Simulation summary

[PET-OMAD-S (machine-learned potential)] GaAl6Sb4As3 [R3m, No. 160], ε_biax = -1.5% in the (0001) plane: atomic volume = 25.7 A^3/atom
[r²SCAN] Cs2BiOF5 [I4mm, No. 107]: lowest optical-branch frequency at the BZ center (negative for an imaginary mode) = 40.55 1/cm, average high-frequency dielectric constant = 2.221, zero-frequency electronic refractive index (directional average) = 1.490, birefringence n_∥ − n_⊥ relative to the optic axis = 0.034
[vdW-DF2] Zr3C2 [P-3m1], +1.5% biaxial strain in the (11-20) plane: DOS within ~0.2 eV of E_F = 0.592 states/eV per atom, total energy per atom referenced to zero strain = 6.033 meV/atom, half-trace of the in-plane stress tensor (compression negative) = 3.855 GPa
[r²SCAN] intermetallic ZrCuGa [P63/mmc, No. 194]: bare Drude plasma energy = 3.36 eV, minimum Drude plasma frequency over polarization directions = 2.96 eV, energy of the lowest-lying plasmon = 15.18 eV, solar absorptance of an opaque sample = 46 %, visible transmittance T_vis at a film thickness of 10 nm = 22 %, width of the hyperbolic region = 0.00 eV
[HSE] indium aluminum oxide (InAlO3) [P63/mmc, No. 194]: calculated smallest valence-to-conduction band separation at the same k-point = 4.39 eV, calculated band gap with SOC = 4.06 eV
[r²SCAN] intermetallic Hf2Zn2Al [Cmmm, No. 65]: shear modulus μ = 76.0 GPa, tensile modulus = 189 GPa, Poisson's ratio σ = 0.24, density = 9.91 g/cm^3, bulk modulus = 122 GPa, universal anisotropy factor A_U = 0.27
[r²SCAN] MgGa2GeO6 [C2/c, No. 15]: high-frequency dielectric constant = 3.28, vibrational part of the static dielectric constant = 8.52, refractive index (RI) = 1.81, Δn = 0.016, normal-incidence reflectivity from ε_∞ = 0.083, electronic polarisability = 12.1 Å³ per formula unit
[r²SCAN] 4H-SiC, Al(Si)–Ge(Si) pair: pairing energy (energy cost of separating the pair) for Al(Si)′ + Ge(Si)^× → (Al(Si)-Ge(Si))′ = -0.05 eV
[r²SCAN] intermetallic CaRuGa [P4/nmm, No. 129]: L* = 72, a* = -2, CIELAB b* = 2, chroma (C*_ab) = 3
[r2SCAN+rVV10] strontium bismuth nitride (Sr4Bi2N) [Cmmm, No. 65]: resistivity–mean free path product along the worst axis = 81.8 ×10⁻¹⁶ Ω m²
[r²SCAN] lead gallium sulfide (Pb2Ga2S5) [Pbca, No. 61]: ΔE_hull = 1 meV/atom, cohesive energy (E_coh) = 3.68 eV per atom, density = 5.59 g/cm^3, formation enthalpy with spin-orbit coupling = -0.726 eV per atom [experiment: density = 5.85 g/cm³ (orthorhombic, calculated from lattice parameters, X-ray diffraction)]
[DD-RSH-CAM] ordered Ge0.1875Si0.8125 [P1, No. 1], N(Ge) defect, Wyckoff position 1a (0, 0, 0): (0/+) charge transition level above the VBM = 0.10 eV, (0/+) charge transition level below the CBM = 0.94 eV, (-/0) charge transition level above the VBM = 0.81 eV, (-/0) charge transition level below the CBM = 0.23 eV
[r²SCAN] intermetallic Fe7Pt6 [R-3m, No. 166]: electronic density of states N(E_F) with SO coupling = 0.56 per eV per atom, cohesive energy with SOC = 5.03 eV per atom
[r²SCAN] actinium oxide (Ac2O3) [P-3m1, No. 164]: atomic volume = 18.4 A^3/atom [experiment: volume = 18.16 Å³/atom (diffraction)]
[r2SCAN+rVV10] Ba2Cr4GeSe10 [P-1, No. 2]: NN Ge–Se separation = 2.34 Å, NN Cr–Se separation = 2.48 Å, NN Ba–Se separation = 3.25 Å
[HSE] Li3UN3 [Pm-3m]: atomic volume = 11.6 A^3/atom
[r²SCAN] intermetallic MoFe2Pt3 [P4/mmm, No. 123]: E_f = -0.33 eV per atom
[GGA-PBEsol] Sc4HfCu [P4/mmm]: resistivity ρ at 300 K = 88.0 uOhm cm
[r2SCAN+rVV10] barium lead telluride (BaPb5Te6) [C2/m, No. 12]: E_f = -0.74 eV per atom
[HSE06+BSE] magnesium lanthanum titanium oxide (MgLa2TiO6) [R-3, No. 148] (remark: doubtful): E_b^exc of the direct-exciton ground state = 0.712 eV, energy of the first bright exciton = 4.336 eV, index of refraction n at a wavelength of 589 nm accounting for electron-hole attraction = 2.285
[MN15] tetragonal perovskite BaTiO3, under +5.4% shear between [100] and [001]: calculated band gap = 5.28 eV [experiment: unstrained BaTiO3 (perovskite, P4mm): band gap = 3.3 eV (approximate)]
[r²SCAN] LaYCo2Ni6B2 [P6/mmm, No. 191]: atomic volume = 12.6 A^3/atom
[r²SCAN] MgTi2MnIr2Al2 [P-4m2, No. 115], iridium-193 Mössbauer spectra: mean IS (vs. metallic Ir) = 1.00 mm/s
[LAK] intermetallic Cu6Sn5 [C2/c, No. 15]: atomic volume = 18.9 A^3/atom [experiment: volume = 17.78 Å³/atom (diffraction)]
[r²SCAN] Zr4Pt2CN [P-3m1, No. 164]: DOS within ~0.2 eV of E_F = 0.664 states/eV per atom
[HSE] delafossite LaCuO2 [R-3m], -3% biaxial strain in the (11-20) plane: atomic volume = 17.5 A^3/atom [experiment: unstrained LaCuO2 (R-3m): volume = 18.10 Å³/atom (diffraction)]
[r2SCAN with HSE06 band edges] Bi2O2(SeO4) [Ccce, No. 68], H(i) defect, chemical potentials set by the host's decomposition products: formation energy for E_F in the middle of the band gap = 0.76 eV
[r²SCAN] intermetallic CrPd14In [P4/mmm, No. 123]: V_zz at the Cr nucleus = 1.02 ×10²¹ V/m², asymmetry parameter η of the Cr EFG tensor = 0.00, modulus of the chromium nuclear quadrupole coupling e²Qq/h = 3.69 MHz, frequency of the uppermost Cr NQR line = 1.85 MHz, V_zz at the In nucleus = -0.61 ×10²¹ V/m², asymmetry parameter η of the In EFG tensor = 0.00
[r²SCAN] palladium indium sulfide (PdIn5S8) [F-43m, No. 216]: ω_p = 1.33 eV, rms electron group velocity at E_F = 2.02 ×10⁵ m/s, resistivity–mean free path product (ρλ) = 63.6 ×10⁻¹⁶ Ω m², spin polarization P of the electric current = -90 %
[r²SCAN] intermetallic Mn2Fe7 [P-3m1, No. 164]: shortest Fe–Fe distance = 2.45 Å, NN Mn–Fe separation = 2.53 Å
[r²SCAN] intermetallic Pt3Cd2Cu [P-3m1, No. 164]: lowest optical-branch frequency at the BZ center (negative for an imaginary mode) = 38.00 1/cm
[HSE] L12 FePt3 [Pm-3m, No. 221] (remark: not the ground state): atomic volume = 14.7 A^3/atom [experiment: volume = 14.42 Å³/atom (diffraction)]